With HSE06+D3(BJ), we obtain for a neutral S-site vacancy (site 2 of 4) in ordered Ga0.625Al0.375Se0.5S0.5 (P3m1) (48 atoms per supercell, pure elements as reference) (remark: doubtful: it includes the strain energy of another functional's geometry) an E_f of 3.83 eV.
Calculations on FeCr2N (Cmcm) with r²SCAN yield an atomic volume of 10.8 Å3/atom.
Calculations on Ta2ZrB4 (Immm) with r²SCAN yield a DOS at EF of 0.14 per eV per atom.
With r²SCAN+U, we obtain for Ni2CdTl3F9 (P-3m1) a dNN(Ni–F) of 2.01 Å, a dNN(Cd–F) of 2.22 Å and a dNN(Tl–F) of 2.93 Å.
Measurements on GeSeS (α) find a density of 4 g/cm³. With r²SCAN+rVV10, we obtain for GeSeS (P-1) a density of 3.58 g cm⁻³ and an energy of cohesion of 3.61 eV/atom.
Calculations on GaCo4Mn3 (I4/mmm) with r²SCAN yield a ħω_p (intraband, unscreened) of 2.94 eV, a smallest principal Drude plasma energy ħω_p of 2.73 eV, a solar absorptivity of the opaque material of 44 %, a visible light transmittance of a 10 nm film of 18 % and an interband ε2 averaged over 800–2500 nm of 36.
Calculations on PrVO4 (P21/c) with r²SCAN shifted to the HSE06 gap yield an index of refraction along b at a wavelength of 589 nm of 2.06, a n(589 nm) nearly ⊥ ab of 2.07 and a RI at 589 nm (vibration direction 3° from a) of 2.20.
Calculations on OsNaKBr6 (P-31c) with r²SCAN+rVV10 yield an ab-plane effective electron mass of 21 m_e and a me*[001] of 17 m_e.
Calculations on Pt at an interstitial site in 4H-carborundum (P63mc) with r²SCAN with HSE06 band edges (remark: further charges may be stable) yield an unpaired electron number in the q = +2 state of 0.00, an unpaired electron number in the q = +1 state of 1 and an unpaired electron number in the q = 0 state of 0.00.
With r²SCAN+rVV10, we obtain for SnTl2TeSe5 (Cmc21) an atomic volume of 29.0 Å3/atom.
Calculations on Ga6Ca5O14 (Cmc21) (absolute temperature 300 K) with r²SCAN yield a frequency ω at which the normalized cumulative κL of 100 nm grains reaches 50% of 61 cm^-1 and a frequency ω at which the normalized cumulative κL of 100 nm grains reaches 90% of 220 cm^-1.
Calculations on BaCu6O4 (P21/c) with r²SCAN+U yield a bulk modulus B0 of 73 GPa.
Calculations on the (10-110) facet of Ti5C4N (R-3m) (Ti5C4N-terminated, with Ti5C4N beneath) with r²SCAN yield a work function Φ of 4.01 eV.
Calculations on LiTl2TaS4 (C2) with r²SCAN+rVV10 yield a b-axis hole effective mass of 0.61 m_e, an effective hole mass along a direction 9° from the a axis of 0.73 m_e and a valence-band hole effective mass at an angle of 9° to the reciprocal axis c* of 1.5 m_e.
With PET-MAD, on structures that it relaxed and DFT didn't, we obtain for the (10-11) facet of AlB2-type hafnium diboride (P6/mmm) (remark: on (10−11), next to B and Hf) a dissociation barrier of adsorbed H2 (MLIP, on MLIP-relaxed structures) of 0.33 eV, a transition-state energy for H2 dissociation (MLIP energies and geometries) of -0.26 eV and a machine-learned force field (MLFF) energy of side-by-side H2 dissociation products at MLFF-optimized geometries of -2.12 eV.
Experimentally, C6H15N3O7 (P21) has a volume of 8.63 Å³/atom (98 K, diffraction). Calculations on C6H15N3O7 (P21) with r²SCAN+rVV10 yield an atomic volume of 8.3 Å3/atom.
With r²SCAN, we obtain for SrEuCl2F2 (P4mm) a VBM offset between the two spin channels of 4.96 eV and an opposite-spin conduction band edge above the CBM of 0.19 eV.
With r²SCAN+rVV10, we obtain for LaAtBr2 (P21/m) an electron band mass of 26.00 m_e.
With r²SCAN, we obtain for the (102) facet of AlBeTa4 (P4/mcc) a surface energy of 3.04 J/m^2.
With r²SCAN, we obtain for AlCd2CuS4 (I-4) a bulk modulus B0 of 72 GPa.
Calculations on BaGeSb (P-6m2) with PET-MAD-S 1.6 (machine-learned potential) yield an elastic constant C44 of 19.34 GPa, a VRH Poisson's ratio of 0.348, a longitudinal wave speed cL in a polycrystal of 3.179 km/s, a polycrystalline transverse sound velocity of 1.536 km/s and an elastic-constant Debye temperature TD of 160.6 K.
Calculations on hole transport in PtRuZr2Sb2 (I-42d) with HSE06+SOC yield a largest ratio of power factor to scattering time at 300 K of 20 ×10¹⁰ W/(m K² s), a largest ratio of power factor to scattering time at 600 K of 53 ×10¹⁰ W/(m K² s) and a largest ratio of power factor to scattering time at 900 K of 78 ×10¹⁰ W/(m K² s).
Calculations on Mg3Rh4Cu (Pmmm) with r²SCAN yield a C44 of 37.3 GPa, a C55 of 92.8 GPa and a C66 of 93.8 GPa.
Calculations on manganese disilicide (P6222) with r²SCAN yield a frequency of the lowest Γ-point optical mode (negative values denote imaginary frequencies) of 86.19 cm^-1.
Calculations on F-43m BAs(110) on F-43m AlP(110) with r²SCAN+rVV10 with HSE06 band edges yield a VBM of the film relative to the substrate of 1.11 eV and a CBM of the film relative to the substrate of 0.596 eV.
Calculations on U2La2Se9 (Pmma) with r²SCAN+rVV10 yield a reflectance dip wavelength of 520 nm and a dip reflectivity R_dip of 28 %.
Calculations on dicobalt boride (I4/mcm) (biaxial ε∥ = +0.8%, (001) plane) with r²SCAN yield a frequency of the lowest Γ-point optical mode (negative values denote imaginary frequencies) of 159.9 cm^-1.
With r²SCAN, we obtain for Rh3Ti3Ge2Si (P-62m) a mean Bader charge on titanium atoms of 1.46 e, a mean Bader charge on rhodium atoms of -1.00 e, a mean Bader charge on germanium atoms of -0.81 e and a mean Bader charge on silicon atoms of 0.26 e.
As measured, unstrained B (R-3m) has a = 4.916, c = 12.575 Å (powder X-ray diffraction). As measured, unstrained B (β-rhombohedral, R-3m) has a density of 2340 kg/m³. Calculations on α-elemental boron (R-3m) (+0.8% uniaxial strain parallel to [11-20]) with HSE06 yield a lattice parameter a of 4.880 Å, a length of lattice vector c of 12.49 Å, a density of 2.496 g cm⁻³, an average distance from each atom to its closest neighbor of 1.718 Å, a minimum distance from B to its nearest neighbors of 1.666 Å and a maximum distance from B to its first-shell neighbors of 2.028 Å.
Calculations on ScInP2O8 (I-4m2) with r²SCAN yield a largest electro-optic tensor element rij of 1.99 pm/V, a maximum electro-optic figure of merit n³r of 12.7 pm/V and a highest n³r normalized by the relative permittivity in the field direction of 1.33 pm/V.
With rMS-RPBEl, we obtain for Al4InBAs6 (Cm) an absorption edge at α = 10 μm⁻¹ of 2.382 eV, a 589 nm reflectivity of 33.26 %, a refractive index at 589 nm of 3.708, an extinction coefficient k at 589 nm of 0.238, a refractive index at 193 nm of 1.249 and an extinction coefficient k at 193 nm of 2.638.
Calculations on a random alloy of Cu2GeSe0.733S2.267 (Imm2) with HSE06 yield a theoretical band gap Eg of 0.50 eV.